Computed values

Crystal	Symmetry	System	Functional	Remark	Result	expt.
Bi12SnO20	I23, No. 197	(1 1 0) facet, terminated by half a layer of Bi, with 3 O beneath, from the bulk band edges	hybrid DFT (HSE06)	-	E_vac − E_CBM 2.6 eV	-
In2Al2GaP4As	Imm2, No. 44	-	r²SCAN+D3(BJ)	doubtful	m_e* 0.38 m_0	-
CaIrO3-type MgGeO3	-	free holes	HSE06 + spin-orbit coupling	-	Seebeck coefficient (1e+18 cm⁻³ doping, 600 K) 788 uV/K; Seebeck coefficient (1e+19 cm⁻³ doping, 600 K) 590 uV/K; Seebeck coefficient (1e+20 cm⁻³ doping, 600 K) 395 uV/K; Seebeck coefficient (1e+21 cm⁻³ doping, 600 K) 220 uV/K	-
L10 PtZn	P4/mmm	-	DFT (r2SCAN)	-	Zn-site V_zz 0.88 ×10²¹ V/m²; η of the EFG at Zn 0.00; Zn quadrupolar coupling magnitude 2.59 MHz; highest nuclear quadrupole resonance frequency of zinc 0.778 MHz	-
Ag3SbS3	P21/c	-	DFT (r2SCAN)	-	ΔH_f -0.2 eV/atom	Ag3SbS3 (R3c): formation enthalpy = -141 kJ/mol (at 298 K, by electromotive force measurements)
Cu2ZrIn	Fm-3m, No. 225	-	DFT (r2SCAN)	-	B_0 130 GPa	-
Ba2MnO4	I4/mmm, No. 139	-	r²SCAN+U	-	C11 206 GPa; C12 83.0 GPa; C13 60.9 GPa; C33 167 GPa; C44 39.0 GPa; C66 97.7 GPa	-
MgCd2S3	P-3m1, No. 164	+1.5% biaxial strain in the (0001) plane	DFT (r2SCAN)	-	calculated minimum vertical band gap 2.016 eV	-
HfZr2Co9	R-3m, No. 166	-	r²SCAN+DMFT at 600 K with a fixed double counting, paramagnetic, with an assumed rate for phonons	with mostly assumed scattering	DMFT resistivity at 600 K 80 μΩ cm	-
ordered Ga0.4Al0.6P	C2, No. 5	(1 0 0) facet, 17.3 Å film	hybrid DFT (HSE06)	-	surface ionization potential 5.6 eV	-
Sc2HfCu	P4/mmm, No. 123	(1 1 0) facet, 8.9 Å film	r²SCAN+SOC	-	D(E) averaged from about 0.2 eV below to about 0.2 eV above E_F 1.107 states/eV per atom	-
HfTiVTe6	P3m1, No. 156	+0.8% biaxial strain in the (0001) plane	HSE06+D3(BJ)	-	calculated bandgap 0.0 eV	-
InNbO4	Pnc2, No. 30	+2.4% biaxial strain in the (001) plane, other dimensions held	r²SCAN+D3(BJ)	-	calculated minimum vertical band gap 3.644 eV	-
HfI4	C2/c, No. 15	Hf(i), in the growth that favours it most	r²SCAN+rVV10 with HSE06 band edges	further charges may be stable	defect formation energy E^f for a mid-gap Fermi level 1.27 eV	-
CsLiBaF4	Cmcm, No. 63	-	r²SCAN shifted to the HSE06 gap	-	direct absorption onset at α = 1 μm⁻¹ 8.76 eV; calculated offset of the absorption onset above the band gap 0.53 eV; direct absorption onset at α = 10 μm⁻¹ 9.50 eV; α_direct at λ = 589 nm 0.00 per μm; ideal solar cell efficiency for a 0.5 μm thick absorber with direct absorption only 0.0 %	-
TiPdPt14	P4/mmm, No. 123	-	DFT (r2SCAN)	-	mean atomic volume 15 Å3/atom	-
NiSiSe3	C2/m, No. 12	at 600 K	r²SCAN+rVV10	-	κ_lat (a axis) 0.51 W/m-K; lattice thermal conductivity κ_l in the b direction 12 W/m-K; lattice thermal conductivity along the c axis 0.58 W/m-K	-
Pd2Ag4Au3	C2/m, No. 12	-	DFT (r2SCAN)	-	ΔH_f -0.1 eV/atom	-
SrSn2F11	Cmmm, No. 65	-	DFT (r2SCAN)	-	mean net atomic charge of Sr from Bader analysis 1.79 e; mean net atomic charge of Sn from Bader analysis 2.86 e; mean net atomic charge of F from Bader analysis -0.68 e	-
ZnCrTi(PO4)3	R3c, No. 161	-	r²SCAN+U	-	G 63.0 GPa; Young's modulus of elasticity 166 GPa; negative ratio of transverse to axial strain 0.32; mass density 3.48 g/cm^3; bulk modulus B 149 GPa; A_U 0.16	-
KFeCr2O8	P-3, No. 147	-	r²SCAN+U	-	net magnetic moment μ 0.0 Bohr magnetons per atom	-
Sc2Cr4Ga3N3	C2/c, No. 15	-	DFT (r2SCAN)	-	E_hull 99 meV/atom; E_coh per atom 4.58 eV/atom; mass density 5.95 g/cm^3	-
GdRhSi	Pnma, No. 62	(1 0 1) facet, Gd2Si-terminated, with Rh beneath	DFT (r2SCAN)	-	on-site magnetic moment μ of the outermost Gd atoms 7.11 μB	-
Nb3Zn3N	Fd-3m, No. 227	-	DFT (r2SCAN)	-	closest Nb–N contact distance 2.16 Å; minimum Zn–Zn interatomic distance 2.51 Å	-